Calculated properties

DFT (r2SCAN) run on Pd₄Cu₃In [I4/mmm] finished: volume = 14.2 Å³ per atom
DFT (PBE) run on hexagonal YSi₂ finished: volume = 19.2 Å³ per atom; vs experiment: volume = 17.71 Å³/atom (diffraction)
DFT (PBE) run on BeTe [F4̄3m] finished: volume = 22.7 Å³ per atom
r²SCAN+rVV10 run on FeIn₂O₄(OH) [R3m] finished: volume = 11.3 Å³ per atom
DFT (r2SCAN) run on Cu₂AlRhO₄ [P2/m] finished: volume = 10.8 Å³ per atom
DFT (r2SCAN) run on Cu₂Pt₃O₈ [C2/m] finished: volume = 11.3 Å³ per atom
optB88-vdW run on Tl2BaSe2 [R-3m] finished: volume = 34.5 Å³ per atom
DFT (PBEsol) run on LaOsH₈ [I4̄m2] finished: volume = 7.4 Å³ per atom
DFT (r2SCAN) run on TaB₂C [Pmma] finished: volume = 9.0 Å³ per atom
rigid-ion Morse (force field) run on GeSiO4 [Cmmm], +2.4% uniaxial strain along [001] finished: volume = 8.9 Å³ per atom
DFT (PBE) run on delta-HfN, at a pressure of 10 GPa finished: volume = 11.1 Å³ per atom; vs experiment: HfN (Fm-3m) at ambient pressure: volume = 11.53 Å³/atom (diffraction)
MACE-MPA-0 (machine-learned potential) run on GeO2 [I41/amd] finished: volume = 10.8 Å³ per atom; vs experiment: GeO2 (P42/mnm): volume = 9.26 Å³/atom (diffraction)
DFT (r2SCAN) run on Gd₂Rh₁₁H₇ [P4/mmm] finished: volume = 11.6 Å³ per atom
DFT (r2SCAN) run on K2Cd(N3)4 [I-4] finished: volume = 17.2 Å³ per atom
DFT (r2SCAN) run on SmOs₂Si₂ [I4/mmm] finished: volume = 17.1 Å³ per atom
DFT (PBE) run on Cr₂OS₂ [P4/mmm] finished: volume = 21.8 Å³ per atom
r²SCAN+rVV10 run on Na2BrCl5 [C2/m] finished: volume = 26.8 Å³ per atom
MEAM (force field) run on CsCl-type MgY finished: volume = 26.6 Å³ per atom; vs experiment: volume = 27.65 Å³/atom (diffraction)
PET-OMat-S (machine-learned potential) run on TaN [P-62m] finished: volume = 11.6 Å³ per atom; vs experiment: volume = 11.34 Å³/atom (diffraction)
DFT (PBE) run on CaMgSi2O6 [R-3] finished: volume = 11.5 Å³ per atom; vs experiment: CaMgSi2O6 (C2/c): volume = 10.98 Å³/atom (diffraction)
GFN1-xTB (tight binding) run on zinc blende BAs, at a pressure of 2.5 GPa finished: volume = 12.9 Å³ per atom; vs experiment: BAs (F-43m) at ambient pressure: volume = 13.63 Å³/atom (diffraction)
DFT (LDA) run on Tl₃PBr₆ [Fm3̄m], at a pressure of 1 GPa finished: volume = 30.8 Å³ per atom
DFT (PBE) run on Rb₂TiBr₆ [Fm3̄m] finished: volume = 34.9 Å³ per atom
DFT (PBE) run on D022 VAl₃, uniaxial strain ε = -0.8% along [110] finished: volume = 14.6 Å³ per atom